* calcium uranium oxide (CaU3O10) [P1]: r²SCAN theoretical E_g 2.08 eV
* body-centered cubic Mo: GGA-PBE electronic density of states near the Fermi level (within about 0.2 eV) 0.615 states/eV per atom, mean magnitude of the group velocity on the Fermi surface 8.009 10⁵ m/s, direction-averaged Drude plasma frequency 8.586 eV, ρ × λ (directional average) 6.017 10⁻¹⁶ Ω m² [measured: plasma energy 7.2 eV (295 K, Drude fit); Mo (Im-3m): product of resistivity and mean free path 6.2 10⁻¹⁶ Ω m² (film, 295 K, by Fuchs' model, Fuchs-Sondheimer fit of resistivity against thickness)]
* CsCl-type RbBr [Pm-3m]: GGA-PBE cell volume per atom 37.0 A^3/atom [measured: RbBr (Fm-3m): volume 40.65 Å³/atom (diffraction)]
* Sr2Eu2P2O [I4/mmm]: r2SCAN+rVV10 density 5.29 g/cm^3, ΔE vs. competing phases -5 meV per atom, E_coh 4.51 eV per atom, total DOS at the Fermi energy 0.08 per eV per atom
* Rb2Mn2(TeO3)3 [R3m]: r2SCAN+U density 4.78 g/cm^3
* sodium vanadium oxide (NaV3O8) [P2_1/m]: r2SCAN+U ΔE_f -2.35 eV per atom
* HfTaCN [P4/mmm]: GGA-PBEsol lowest optical phonon frequency at Γ (imaginary shown as negative) 151.4 cm^-1
* α-HfNI: r2SCAN+D4 magnetic moment per atom 0.00 Bohr magnetons per atom
* pyrite-type MgO2, compare: mixture: DFT-LDA volume in the local-density approximation 9.07 A^3/atom, E_f (LDA) -2.038 eV per atom [measured: formation enthalpy -148.9 kcal/mol (298 K)]
* B2 ScCu: GGA-PBEsol cell volume per atom 16.5 A^3/atom [measured: volume 17.26 Å³/atom (diffraction)]
* potassium zinc oxide (K2ZnO2) [Ibam]: r2SCAN+rVV10 ΔE_f -1.52 eV per atom
* cobalt manganese tantalum oxide (CoMn2TaO6) [Ibca]: r²SCAN maximum magnetic moment on an individual atom 4.02 Bohr magnetons
* barium beryllium zinc arsenide (BaBeZnAs2) [P4/nmm]: r²SCAN ΔE_f -0.78 eV per atom
* RbAuSeS [Pmc21]: r2SCAN+rVV10 bulk modulus K 29 GPa
* barium titanium sulfide (BaTiS3) [Pnma]: r²SCAN cell volume per atom 22.4 A^3/atom [measured: BaTiS3 (P63/mmc): volume 22.92 Å³/atom (diffraction)]
* L12 TaRh3 [Pm-3m]: vdW-DF2 electronic density of states near the Fermi level (within about 0.2 eV) 0.541 states/eV per atom, mean magnitude of the group velocity on the Fermi surface 5.350 10⁵ m/s
* VWCP [R3m]: LAK electronic density of states near the Fermi level (within about 0.2 eV) 0.487 states/eV per atom, mean magnitude of the group velocity on the Fermi surface 3.665 10⁵ m/s
* SnS2 [Pmmn]: a calculation of effective masses (r2SCAN on HSE06+D3's structure, without spin-orbit coupling) mean hole effective mass m_h* 1.17 m_0, m*_DOS,e 1.45 m_0, m*_e along the lightest axis 0.75 m_0, effective electron mass m_n* in the direction of largest mass 4.19 m_0, energy separation to the next conduction band at the CBM 0.00 eV, valence-band DOS effective mass 2.54 m_0
* Ga2AlP3 [I-4m2], on the lattice of In2AlP3: PBE+D3(BJ) reciprocal of the direction-averaged inverse hole effective mass 0.167 m_0
* NaCd4As3 [P-3m1]: r²SCAN theoretical E_g 0.00 eV
* Ca-Mg-Pd compound CaMg5Pd2 [Amm2]: r²SCAN cell volume per atom 21.4 A^3/atom
* iron oxide (Fe8O9) [R-3]: r2SCAN+U density 5.42 g/cm^3, ΔE vs. competing phases 43 meV per atom
* indium niobium molybdenum sulfide (In2NbMoS4) [P-6m2]: rev-vdW-DF2 magnetic moment per atom 0.00 Bohr magnetons per atom
* TiTaAl6 [Cmmm], neutral Ti vacancy, 32-atom cell, from the pure elements: r²SCAN formation energy E_f 2.45 eV
* Rb2Pt3S4 [Fddd]: HSE theoretical E_g 2.63 eV
* Cs2IBr [Pmma], 2/2 superlattice: PET-OMat-S (machine-learned potential) ΔE_f -1.75 eV per atom
* purple plague (AuAl2) [Fm-3m], under 5 GPa: GGA-PBEsol resistivity ρ at 300 K 5.4 μΩ-cm [measured: AuAl2 (face-centred cubic, Fm-3m) at ambient pressure: resistivity 7.9 μΩ cm]
* Al2SeS [P6_3mc], two-dimensional (2D) nanosheet, 3-layer: PBE+D3 (remark: doubtful) surface ionisation energy 5.62 eV
* Cr3O2F4 [P42/mnm]: GGA-PBE ΔE_f -2.17 eV per atom
* Ti-Al compound Ti2Al5 [R-3m]: PW91 electronic density of states near the Fermi level (within about 0.4 eV) 0.652 states/eV per atom
* AgRuF8 [Fd-3m]: GGA-PBE density 4.17 g/cm^3, ΔE vs. competing phases 156 meV per atom, E_coh 3.18 eV per atom, total DOS at the Fermi energy 0.78 per eV per atom
* lithium ruthenium arsenide (LiRuAs) [P4/nmm]: PBEsol with the coupling to phonons γ 2.85 mJ/(mol K²)